Calculations on RbBiF₆ (rubidium hexafluorobismuthate) [R-3] with r2SCAN (remark: without LO-TO splitting) yield a top optical phonon of 553 cm-1.
When unstrained Ge (Fd-3m) is measured, the refractive index is 4 (rounded). With r2SCAN, we obtain for 4H-germanium (+1.5% [11-20]/[1-100] shear strain) (remark: doubtful: the k-mesh, or the interpolation on it, may be too coarse) a reflectance at 589 nm of 45.92 % and a refractive index at 589 nm of 4.908.
Calculations on Mo on BeTe (001) with r2SCAN with HSE06 band edges (remark: this method failed a lab check: a barrier's change between two contacts on one III–V crystal; this method failed a lab check: a barrier's change between two nitrides or other such compounds on Si or Ge) yield an electron barrier of 2.38 eV and a hole barrier of 0.03 eV.
Calculations on Sr3Ga3SbSi2O14 [P321] with r2SCAN yield an energy above hull of 0.0 meV/atom, a cohesive energy of 5.56 eV/atom, a density of 4.79 g/cm³ and a formation energy with spin-orbit coupling of -2.706 eV/atom.
Calculations on CuNiTe [F-43m] with PBEsol yield a volume of 16.1 Å³/atom.
With HSE06, we obtain for LiBiHgF6 [P-31c] a calculated least direct gap of 4.77 eV, a calculated band gap with spin-orbit coupling of 4.07 eV and a calculated least direct gap with spin-orbit coupling of 4.51 eV.
With r2SCAN + spin-orbit coupling, we obtain for holes in corundum-type In2O3 [R-3c] a Seebeck coefficient at 600 K (doping 1e+18 per cm³) of 886 μV/K, a Seebeck coefficient at 600 K (doping 1e+19 per cm³) of 688 μV/K, a Seebeck coefficient at 600 K (doping 1e+20 per cm³) of 490 μV/K and a Seebeck coefficient at 600 K (doping 1e+21 per cm³) of 294 μV/K.
With r2SCAN, we obtain for In₃Zn₈La₃ [Immm] a reflectance (450 nm) of 60 %, a reflectance (550 nm) of 63 %, a reflectance (633 nm) of 64 % and a reflectance (650 nm) of 64 %.
With PET-MAD-S 1.6 (machine-learned potential), we obtain for AgKTe [P-6m2] a volume of 32.6 Å³/atom.
Calculations on Hf₃S₂SeTe₃ [Cm] with rVV10 yield a density of states within about 0.2 eV of the Fermi level of 0.166 states/eV per atom.
With SCAN, we obtain for TaZr₃C₂N₂ [R-3m] a density of states within about 0.2 eV of the Fermi level of 0.289 states/eV per atom.
With r2SCAN, we obtain for Au₂Lu [I4/mmm] a vibrational free energy (50 K) of 15 meV/atom, a vibrational free energy (100 K) of 7 meV/atom, a vibrational free energy (200 K) of -24 meV/atom, a vibrational free energy (298 K) of -68 meV/atom, a vibrational free energy (600 K) of -247 meV/atom and a vibrational free energy (1000 K) of -543 meV/atom.
Calculations on Mn2MoGe [I4/mmm] with r2SCAN yield a largest atomic moment of 3.45 μB, a magnetisation of 0.00 T, a size of the spin polarisation at Fermi level of 0.00 % and a lead of parallel spins over the best other order of -106 meV per magnetic atom.
With HSE03, we obtain for Ga₅NiLa [P4/mmm] a density of states within about 0.2 eV of the Fermi level of 0.378 states/eV per atom.
Calculations on a (0001) slab of Ga₂Pt₃Ca [P6/mmm] (outermost layer 3 Pt, subsurface CaGa₂) with r2SCAN yield a work function of 5.02 eV.
With r2SCAN+U, we obtain for Ga₂Mn₃O₈ [C2/m] (at 600 kelvin) a median speed (heat carriers along the worst direction) of 2.5 km/s and a median lifetime (heat carriers along the worst direction) of 6.0 ps.
With r2SCAN, we obtain for Ga₂Nd [P6/mmm] an interband ε2 (3 eV) of 14 and an interband ε2 (5 eV) of 9.2.
Calculations on Sc2AsTe [R-3m] with PBEsol + spin-orbit coupling yield a superconducting temperature at other mu star (0.10) of 0.00 K and a superconducting temperature at other mu star (0.16) of 0.00 K.
With r2SCAN, we obtain for ordered LiTa₀.₇₅Nb₀.₂₅O₃ [R3] a rms displacement along one axis at 298 K (Li) of 0.120 Å, a rms displacement along one axis at 298 K (Ta) of 0.057 Å, a rms displacement along one axis at 298 K (Nb) of 0.059 Å and a rms displacement along one axis at 298 K (O) of 0.077 Å.
Calculations on HgMn2SnCl8 [P2/m] with r2SCAN+U+rVV10 shifted to the HSE06 gap yield a calculated onset above band gap of 0.43 eV, an onset of direct absorption at 10 per μm of 3.06 eV, a direct absorption at 589 nm of 0.00 per μm and an efficiency of an ideal solar cell 0.5 μm thick by direct absorption of 3.8 %.
With r2SCAN+rVV10, we obtain for BiEuSr₂Na₃As₂ [Amm2] a sizes of spin moments (with spin-orbit coupling, Eu) of 6.90 μB and a net spin moment (with spin-orbit coupling) of 6.98 μB per formula unit.
Calculations on Zn₄AgPd₃ [Pmmm] with r2SCAN yield a resistivity times mean free path along worst axis of 13.0 ×10⁻¹⁶ Ω m².
Calculations on Zn₂NiHf [Cmcm] with r2SCAN yield a unscreened plasma energy of free electrons of 4.57 eV, a least unscreened plasma energy over polarisations of 2.03 eV, a lowest plasmon of 14.62 eV, a plasmonic quality −ε1/ε2 at 633 nm of 0.34, a sunlight absorbed by an opaque piece of 39 % and a daylight through a 10 nm film of 34 %.
Calculations on LiNa₃P₂O₇ [C222₁] (at 300 kelvin) with r2SCAN yield a lattice thermal conductivity of 1.0 W/(m K), an isotopically pure lattice thermal conductivity of 1.0 W/(m K), a lattice thermal conductivity in 100 nm grains of 0.98 W/(m K), a lattice thermal diffusivity of 0.41 mm²/s and an isochoric heat capacity of 2.46 MJ/(m³ K).
Measurements on HCl (Cmc21) at ambient pressure find a volume of 19.77 Å³/atom (diffraction). Calculations on HCl (hydrogen chloride) [Fm-3m] (P = 1.5 GPa) with rev-vdW-DF2 yield a volume of 11.2 Å³/atom.
With r2SCAN+rVV10, we obtain for C15H14O5S [P-1] an energy above hull of 246 meV/atom, a cohesive energy of 4.98 eV/atom and a density of 1.52 g/cm³.
Calculations on MoCr₂SiO₆ [P1] with r2SCAN+U yield an electrons per atom (filled shells, O 2p) of 5.1 and a band centre from the valence band top (filled shells, O 2p) of -6.21 eV.
Calculations on ZnIrLaCa [Amm2] (-2.25% axial strain in the [001] direction) with r2SCAN yield a longest distance from Ca to its first shell of neighbours of 3.197 Å and a mean transverse strain of 0.636 %.
With HSE06, we obtain for CsUCl5 [C2/c] a calculated least direct gap of 3.36 eV.
With r2SCAN+rVV10, we obtain for MgMoO4 [C2/c] an elastic constant (C46) of -0.7 GPa.
With r2SCAN+rVV10, we obtain for GeTe [Pnma] a mean electron mass of 0.25 m_e.
With r2SCAN, we obtain for Y2Rh12Ge7 [P-6] a volume of 15.6 Å³/atom.